First-principles data

Calculations on GeF2 (space group P2_12_12_1, orthorhombic) with rVV10 (remark: doubtful) yield a unit cell dimension a of 4.558 Å, a c-axis lattice parameter of 7.887 Å and a mean NN distance of 1.928 Å. Experiment gives it a = 4.682, b = 5.158, c = 8.312 Å (diffraction, on the paper's own axes).

With r2SCAN+D3(BJ), we obtain for Sn3Se4Te2 (space group P3m1) (at 3 GPa) a unit cell dimension a of 3.872 Å, a c-axis lattice parameter of 18.13 Å, a crystal density of 6.540 g/cm^3, a mean NN distance of 2.782 Å and a ⟨dNN⟩ (Sn site, 6-fold coordination) of 2.875 Å.

Calculations on oxygen-site phosphorus (next to 2 Mg and 4 Zn) in Mg2ZnO3 (space group I4/mmm, tetragonal) (1 of 15 replaced) with DFT (r2SCAN) yield a unit cell dimension a of 3.021 Å, a c-axis lattice parameter of 13.18 Å, a mean dopant–neighbour distance over the 6 closest atoms of 2.309 Å and a relative variation of the volume per atom of 6.373 %.

Calculations on ZrNi2In5 (space group I4/mmm, tetragonal) with DFT (PBEsol) yield a unit cell dimension a of 4.312 Å, a c-axis lattice parameter of 15.76 Å, a crystal density of 8.874 g/cm^3 and a mean NN distance of 2.719 Å.

With DFT (r2SCAN), we obtain for BeHgZn2S4 (space group R3m, rhombohedral) a unit cell dimension a of 3.784 Å, a c-axis lattice parameter of 38.05 Å, a crystal density of 4.948 g/cm^3, a mean NN distance of 2.266 Å, a minimum first-shell distance around S of 2.078 Å and a longest center-to-vertex distance in the S coordination polyhedron of 2.523 Å.

With vdW-DF2, we obtain for LiGaS2 (space group Pna2_1, orthorhombic) a unit cell dimension a of 6.705 Å, a cell length b of 7.965 Å and a c-axis lattice parameter of 6.408 Å. As measured, it has a = 6.513, b = 7.863, c = 6.218 Å (diffraction, on the paper's own axes).

With DFT (r2SCAN), we obtain for Ca3Al2As4 (space group C2/c, monoclinic) a unit cell dimension a of 12.98 Å, a cell length b of 10.11 Å, a c-axis lattice parameter of 6.638 Å, a crystal density of 3.614 g/cm^3, a mean NN distance of 2.607 Å and a ∠(a, c) of the conventional cell of 90.79 deg. As measured, Ca3Al2As4 (C2/c) has a density of 3.71 g/cm³ (X-ray density, X-ray diffraction).

With r2SCAN+rVV10, we obtain for Zn2PN3 (space group Cmc21) a unit cell dimension a of 9.305 Å, a cell length b of 5.435 Å and a c-axis lattice parameter of 4.921 Å. As measured, it has a = 9.378, b = 5.477, c = 4.924 Å (powder X-ray diffraction, on the paper's own axes).

Calculations on V3PtN (space group Pm-3m, cubic) with DFT (PBEsol) yield a unit cell dimension a of 3.888 Å, a crystal density of 10.23 g/cm^3 and a mean NN distance of 2.105 Å.

With DFT (r2SCAN), we obtain for Pb4GaTaO8 (space group Cmmm, orthorhombic) a unit cell dimension a of 5.573 Å, a cell length b of 12.96 Å, a c-axis lattice parameter of 5.568 Å, a crystal density of 9.970 g/cm^3, a mean NN distance of 2.136 Å and a minimum first-shell distance around Pb of 2.418 Å.

Calculations on bromine-site tellurium (5-fold site) in CsBeBr3 (space group C2/m, monoclinic) (1 of 24 replaced) with hybrid DFT (HSE06) yield a unit cell dimension a of 12.23 Å, a cell length b of 9.593 Å, a c-axis lattice parameter of 6.157 Å, a mean nearest-neighbor distance dNN of the dopant site of 2.395 Å and a relative variation of the volume per atom of 1.559 %.

Calculations on Al6N2P3As (space group P3m1, trigonal) ((0001) in-plane biaxial strain of -1%) with DFT (r2SCAN) yield a unit cell dimension a of 3.600 Å, a c-axis lattice parameter of 18.08 Å, a crystal density of 2.927 g/cm^3, a mean NN distance of 2.126 Å, a minimum first-shell distance around Al of 1.880 Å and a longest center-to-vertex distance in the Al coordination polyhedron of 2.434 Å.

With DFT (r2SCAN), we obtain for Ba2TaO4 (space group I4/mmm) (-1.6% uniaxial strain along [001]) a unit cell dimension a of 4.111 Å, a c-axis lattice parameter of 13.16 Å, a crystal density of 7.756 g/cm^3, a mean NN distance of 2.198 Å, a minimum first-shell distance around Ta of 2.008 Å and a longest center-to-vertex distance in the Ta coordination polyhedron of 2.055 Å.

With hybrid DFT (HSE06), we obtain for K2Ga2As3 (space group P2_1/c, monoclinic) a unit cell dimension a of 13.85 Å, a cell length b of 6.784 Å, a c-axis lattice parameter of 15.78 Å, a crystal density of 3.964 g/cm^3, a mean NN distance of 2.699 Å and a ∠(a, c) of the conventional cell of 90.31 deg. Measurements on K2Ga2As3 (P21/c) find a = 13.782, b = 6.739, c = 15.644 Å (diffraction structure determination, on the paper's own axes).

With DFT (r2SCAN), we obtain for Cr6SnSi (space group P3, trigonal) a unit cell dimension a of 6.545 Å and a c-axis lattice parameter of 7.998 Å.

With DFT (r2SCAN), we obtain for CuZnGa2 (space group Cmcm, orthorhombic) ((010) in-plane biaxial strain of -1%) a unit cell dimension a of 3.781 Å, a cell length b of 8.675 Å, a c-axis lattice parameter of 7.360 Å, a crystal density of 7.384 g/cm^3, a mean NN distance of 2.479 Å and a minimum first-shell distance around Cu of 2.467 Å.